Formula	Space group	Case	Functional	Result	experiment
FrGdSe4	P4/nbm	-	HSE06	calculated smallest valence-to-conduction band separation at the same k-point 1.82 eV; calculated energy gap including spin-orbit interaction 1.31 eV	-
Sr6MgW4O18	P1	-	r2SCAN+U	calculated smallest valence-to-conduction band separation at the same k-point 1.91 eV; calculated energy gap including spin-orbit interaction 1.75 eV	-
CaSnN2	Pna2_1	-	r²SCAN	calculated smallest valence-to-conduction band separation at the same k-point 1.80 eV	CaSnN2 (R-3m): band gap 2.3 eV (UV-vis diffuse reflectance)
MgBe3TiB3P3O18	P-6c2	-	HSE06	calculated smallest valence-to-conduction band separation at the same k-point 4.48 eV; density ρ 2.81 g cm⁻³; energy above the convex hull of competing phases 49 meV atom⁻¹	-
cubic Rb2KYF6	-	-	HSE06	calculated smallest valence-to-conduction band separation at the same k-point 8.24 eV; calculated energy gap including spin-orbit interaction 8.23 eV	-
Cs2AmO4	I4/mmm	-	HSE06	calculated smallest valence-to-conduction band separation at the same k-point 1.84 eV	-
Cs2LuF5	C2/m	-	HSE06	calculated smallest valence-to-conduction band separation at the same k-point 8.65 eV; calculated energy gap including spin-orbit interaction 8.53 eV; calculated direct gap Eg,dir with spin-orbit coupling included 8.53 eV	-
BaGd2O4	Pnma	-	HSE06	calculated smallest valence-to-conduction band separation at the same k-point 4.68 eV	-
Li7W5O16	Cm	-	r²SCAN	calculated smallest valence-to-conduction band separation at the same k-point 0.71 eV	-
ReH2Cl6	C2/c	-	HSE06	calculated smallest valence-to-conduction band separation at the same k-point 2.59 eV	-
KNaMnCl4	P2_1/m	-	HSE06	calculated smallest valence-to-conduction band separation at the same k-point 5.31 eV	-
Ni3VS4	P-43m	-	HSE06	calculated smallest valence-to-conduction band separation at the same k-point 1.38 eV	-
NaGe2N3	Cmc21	-	GW (G0W0@r2SCAN)	calculated smallest valence-to-conduction band separation at the same k-point 4.55 eV; Z_VBM 0.78; renormalisation factor Z at the conduction-band minimum 0.82; calculated energy gap including spin-orbit interaction 4.39 eV; calculated direct gap Eg,dir with spin-orbit coupling included 4.55 eV	-
Ag2NiAlF7	Imma	-	HSE06	calculated smallest valence-to-conduction band separation at the same k-point 3.97 eV	-
K2SnF6·H2O	Fddd	-	HSE06	calculated smallest valence-to-conduction band separation at the same k-point 6.47 eV; calculated energy gap including spin-orbit interaction 6.48 eV; calculated direct gap Eg,dir with spin-orbit coupling included 6.48 eV	-
Tl3Ni2CoF9	P-3m1	-	HSE06	calculated smallest valence-to-conduction band separation at the same k-point 4.54 eV; calculated energy gap including spin-orbit interaction 4.48 eV	-
La2ZnS4	P2_1/m	-	HSE06	calculated smallest valence-to-conduction band separation at the same k-point 1.74 eV; calculated energy gap including spin-orbit interaction 1.50 eV	-
MgTcO3	R3c	-	HSE06	calculated smallest valence-to-conduction band separation at the same k-point 2.95 eV	-
LuNb11O29	P1	-	HSE06	calculated smallest valence-to-conduction band separation at the same k-point 3.71 eV; calculated energy gap including spin-orbit interaction 3.49 eV; density ρ 4.79 g cm⁻³; energy above the convex hull of competing phases 16 meV atom⁻¹	-
AgSb(SO4)2	R-3	-	HSE06	calculated smallest valence-to-conduction band separation at the same k-point 4.91 eV; calculated energy gap including spin-orbit interaction 4.67 eV; calculated direct gap Eg,dir with spin-orbit coupling included 4.83 eV	-
ZnBeS2	Pna21	-	HSE06	calculated smallest valence-to-conduction band separation at the same k-point 4.74 eV	-
Sr2LuRuO6	P2_1/c	-	HSE06	calculated smallest valence-to-conduction band separation at the same k-point 2.47 eV	-
CsGdCdSe3	Cmcm	-	rVV10	calculated smallest valence-to-conduction band separation at the same k-point 1.28 eV	band gap 2.54 eV (single crystal, (001) face)
CsCrI3	Pbcn	-	HSE06	calculated smallest valence-to-conduction band separation at the same k-point 2.33 eV; calculated energy gap including spin-orbit interaction 2.23 eV	-
CsTl2YF6	R-3	-	HSE06	calculated smallest valence-to-conduction band separation at the same k-point 5.88 eV; calculated energy gap including spin-orbit interaction 5.45 eV; calculated direct gap Eg,dir with spin-orbit coupling included 5.68 eV	-
Li4PtTiO6	C2	-	HSE06	calculated smallest valence-to-conduction band separation at the same k-point 4.17 eV; calculated energy gap including spin-orbit interaction 3.91 eV; calculated direct gap Eg,dir with spin-orbit coupling included 3.97 eV	-
AgCuO2	C2/m	-	HSE06	calculated smallest valence-to-conduction band separation at the same k-point 1.20 eV; calculated energy gap including spin-orbit interaction 0.82 eV; calculated direct gap Eg,dir with spin-orbit coupling included 1.19 eV	-
BaLu2O4	Cmcm	-	PBE0	calculated smallest valence-to-conduction band separation at the same k-point 5.21 eV; calculated energy gap including spin-orbit interaction 5.14 eV; density ρ 8.67 g cm⁻³; energy above the convex hull of competing phases 45 meV atom⁻¹	-
Cs3As	P6_3cm	geometry optimized at the r²SCAN+rVV10 level	B3LYP	calculated smallest valence-to-conduction band separation at the same k-point 1.06 eV	-
Li2Cu2ZrS4	C2/m	-	HSE06	calculated smallest valence-to-conduction band separation at the same k-point 0.96 eV; calculated energy gap including spin-orbit interaction 0.96 eV	-
Ag2GaAlSe4	I-4	-	HSE06	calculated smallest valence-to-conduction band separation at the same k-point 1.84 eV; density ρ 5.23 g cm⁻³; energy above the convex hull of competing phases 1 meV atom⁻¹	-
C12H17NO3	P-1	-	HSE06	calculated smallest valence-to-conduction band separation at the same k-point 4.90 eV; calculated energy gap including spin-orbit interaction 4.87 eV	-